First-principles data

| compound | symmetry | case | theory | remark | result | measured |
|---|---|---|---|---|---|---|
| triclinic MnSi3P5 | P1, No. 1 | - | DFT-r2SCAN | - | energy of formation -0.23 eV/atom | - |
| GaCr2Se4 | Fd-3m | - | DFT-r2SCAN | - | site moments (Ga) 0.07 μB; site moments (Cr) 3.20 μB; site moments (Se) -0.08 μB | - |
| Mn2GaC | P63/mmc | (10-13) surface | DFT-r2SCAN | - | surface energy 1.58 J/m2 | - |
| monolayer MoTe2 on 1T-TaS2 | - | - | r2SCAN+rVV10 | - | unrelaxed work of separation 0.319 J/m²; spacing 3.47 Å; work function of the contact 5.19 eV; change of vacuum level on adding the sheet -0.322 eV | - |
| cubic La4RuZn | F-43m, No. 216 | - | DFT-r2SCAN | - | plasma frequency 1.56 eV; rms Fermi velocity 1.58 ×10⁵ m/s; resistivity times mean free path 34.1 ×10⁻¹⁶ Ω m² | - |
| stannite Cu2ZnSiTe4 | I-42m | holes | r2SCAN + spin-orbit coupling | The undoped crystal's own electrons and holes change the coefficient by 10 μV/K or more up to 10¹⁹ per cm³ at 600 K and up to 10¹⁹ at 900 K, and the second set's often at heavier doping and lower temperature too. Those values, of which some even have their sign reversed, hang on the gap, and on giving electrons and holes the same relaxation time. r2SCAN usually makes a gap too narrow. HSE06 gives these bands a gap of 0.84 eV | highest power factor over relaxation time (300 K) 5.3 ×10¹⁰ W/(m K² s); highest power factor over relaxation time (600 K) 21 ×10¹⁰ W/(m K² s); highest power factor over relaxation time (900 K) 44 ×10¹⁰ W/(m K² s) | - |
| rhombohedral LiSrB9O15 | R3c, No. 161 | - | DFT-r2SCAN | - | bulk over shear modulus 2.02; longitudinal sound speed 5.34 km/s; transverse sound speed 2.91 km/s; mean sound speed 3.25 km/s; Debye temperature 435 K; minimum lattice thermal conductivity 1.3 W/(m K) | - |
| dolomite-type BaB2SnO6 | - | tin-site indium, 1 in 4 | DFT-PBEsol | - | net spin moment of the cell 0.999 μB; largest spin moment on one atom 0.075 μB | - |
| monoclinic Cs2NaCoF6 | C2/m, No. 12 | - | r2SCAN+U | - | magnetisation 0.27 T | - |
| tetragonal AgGaAl | I4mm, No. 107 | - | DFT-r2SCAN | - | volume 16.8 Å³/atom | - |
| triclinic C24H32Cl12N6O2Pd3 | P-1, No. 2 | - | r2SCAN+rVV10 | - | energy above hull 173 meV/atom; cohesive energy 4.43 eV/atom; density 2.20 g/cm³ | - |
| C20H20Br2CuN4O4 | P-1 | - | r2SCAN+rVV10 shifted to the HSE06 gap | - | refractive index at 589 nm (at 29° from a) 1.61; refractive index at 589 nm (at 40° from c) 1.83; refractive index at 589 nm (at 47° from b) 1.91 | - |
| triclinic C9H5O5Re | P-1, No. 2 | - | r2SCAN+rVV10 | - | electrons per atom (filled shells, Re 5d) 5.7; band centre from the valence band top (filled shells, Re 5d) -2.11 eV; electrons per atom (filled shells, H 1s) 0.6; band centre from the valence band top (filled shells, H 1s) -6.58 eV; electrons per atom (filled shells, C 2p) 2.5; band centre from the valence band top (filled shells, C 2p) -5.10 eV | - |
| Na8Sb2Se | Immm | - | r2SCAN+rVV10 | - | mean Bader charge (Na) 0.79 e; mean Bader charge (Sb) -2.29 e; mean Bader charge (Se) -1.73 e | - |
| thortveitite-type Mg2As2O7 | C2/m, No. 12 | - | PET-OMat-S (machine-learned potential) | - | volume 12.3 Å³/atom | volume 11.77 Å³/atom (diffraction) |
| monoclinic C16H17NO | P21, No. 4 | - | r2SCAN+rVV10 | - | bulk modulus 13 GPa | - |